{"formula": "K4YAc3O8", "sg": "R-3m", "xc": "r²SCAN + SOC", "r2SCAN band gap with spin-orbit coupling [eV]": 3.33}
{"formula": "Bi2InTaO7", "sg": "Imma, No. 74", "xc": "r²SCAN + SOC", "r2SCAN band gap with spin-orbit coupling [eV]": 2.15, "observed": "Bi2InTaO7 (Fd-3m): band gap = 2.81 eV"}
{"formula": "NaH5P2O6", "sg": "Cc, No. 9", "xc": "r²SCAN + SOC", "r2SCAN band gap with spin-orbit coupling [eV]": 6.92}
{"formula": "orthorhombic perovskite sodium magnesium hydride", "xc": "r²SCAN + SOC", "r2SCAN band gap with spin-orbit coupling [eV]": 4.14}
{"formula": "La2OSe2", "sg": "Pnma, No. 62", "xc": "r²SCAN + SOC", "r2SCAN band gap with spin-orbit coupling [eV]": 2.11}
{"formula": "3R-molybdenum(IV) selenide", "sg": "R3m, No. 160", "xc": "r²SCAN + SOC", "r2SCAN band gap with spin-orbit coupling [eV]": 1.00, "observed": "MoSe2 (3-layer polytype, R3m): optical gap = 1.4 eV (nanostructure, 2 layers, 4 K, photoluminescence)"}
{"formula": "C3H9AlCl2OSi", "sg": "P21/c, No. 14", "xc": "r²SCAN + SOC", "r2SCAN band gap with spin-orbit coupling [eV]": 6.12}
{"formula": "Rb2TiI6", "sg": "Fm-3m", "xc": "r²SCAN + SOC", "r2SCAN band gap with spin-orbit coupling [eV]": 0.82}
{"formula": "HgZnSe2", "sg": "P-4m2", "xc": "r²SCAN + SOC", "r2SCAN band gap with spin-orbit coupling [eV]": 0.30}
{"formula": "RbAgCeBr6", "sg": "P-31c, No. 163", "xc": "r²SCAN + SOC", "r2SCAN band gap with spin-orbit coupling [eV]": 0.61}
{"formula": "Cs2HgBrCl3", "sg": "Immm, No. 71", "xc": "r²SCAN + SOC", "r2SCAN band gap with spin-orbit coupling [eV]": 1.44}
{"formula": "Sr6Nb2O11", "sg": "P1, No. 1", "xc": "r²SCAN + SOC", "r2SCAN band gap with spin-orbit coupling [eV]": 4.04}
{"formula": "Li2MgGeO4", "sg": "Pmn21", "xc": "r²SCAN + SOC", "r2SCAN band gap with spin-orbit coupling [eV]": 4.72, "observed": "band gap = 5.47 eV (orthorhombic Pmn2_1, powder, 300 K, diffuse reflectance spectroscopy)"}
{"formula": "Sr2MgAs2", "sg": "Cmc21, No. 36", "xc": "r²SCAN + SOC", "r2SCAN band gap with spin-orbit coupling [eV]": 1.53}
{"formula": "AuInF6", "sg": "P41212, No. 92", "xc": "r²SCAN + SOC", "r2SCAN band gap with spin-orbit coupling [eV]": 2.83}
{"formula": "RbTlBe2F8", "sg": "C2/m, No. 12", "xc": "r²SCAN + SOC", "r2SCAN band gap with spin-orbit coupling [eV]": 3.84}
{"formula": "C5H16Cl2MgO9P2", "sg": "P-1, No. 2", "xc": "r²SCAN + SOC", "r2SCAN band gap with spin-orbit coupling [eV]": 5.10}
{"formula": "C6H4Br2S", "sg": "P21/c, No. 14", "xc": "r²SCAN + SOC", "r2SCAN band gap with spin-orbit coupling [eV]": 2.75}
{"formula": "BaLa2WO7", "sg": "P21/c, No. 14", "xc": "r²SCAN + SOC", "r2SCAN band gap with spin-orbit coupling [eV]": 3.39}
{"formula": "SrIn2Te2Se2", "sg": "Cccm", "xc": "r²SCAN + SOC", "r2SCAN band gap with spin-orbit coupling [eV]": 1.68}
{"formula": "KGaH3BP2O10", "sg": "C2/c", "xc": "r²SCAN + SOC", "r2SCAN band gap with spin-orbit coupling [eV]": 5.89}
{"formula": "C3H7ClFN", "sg": "P21/c", "xc": "r²SCAN + SOC", "r2SCAN band gap with spin-orbit coupling [eV]": 6.03}
{"formula": "Rb6HBr3Cl2", "sg": "C2/m, No. 12", "xc": "r²SCAN + SOC", "r2SCAN band gap with spin-orbit coupling [eV]": 4.05}
{"formula": "Ba4TeSe3", "sg": "Pmmm", "xc": "r²SCAN + SOC", "r2SCAN band gap with spin-orbit coupling [eV]": 1.97}
{"formula": "PbCd(SeO3)2", "sg": "R-3", "xc": "r²SCAN + SOC", "r2SCAN band gap with spin-orbit coupling [eV]": 3.09}
{"formula": "NaSeO2Br", "sg": "P21/m, No. 11", "xc": "r²SCAN + SOC", "r2SCAN band gap with spin-orbit coupling [eV]": 1.87}
{"formula": "RbPoS3", "sg": "P-1, No. 2", "xc": "r²SCAN + SOC", "r2SCAN band gap with spin-orbit coupling [eV]": 0.84}
{"formula": "Sn2GeS4", "sg": "Cm", "xc": "r²SCAN + SOC", "r2SCAN band gap with spin-orbit coupling [eV]": 0.54}
{"formula": "KNa(BH4)2", "sg": "R-3m", "xc": "r²SCAN + SOC", "r2SCAN band gap with spin-orbit coupling [eV]": 6.84}
{"formula": "K6BaCl8", "sg": "Fm-3m, No. 225", "xc": "r²SCAN + SOC", "r2SCAN band gap with spin-orbit coupling [eV]": 5.94}
{"formula": "GaRhSe3", "sg": "Pnma, No. 62", "xc": "r²SCAN + SOC", "r2SCAN band gap with spin-orbit coupling [eV]": 1.31}
{"formula": "In2SnTe4", "sg": "P-42m", "xc": "r²SCAN + SOC", "r2SCAN band gap with spin-orbit coupling [eV]": 0.00}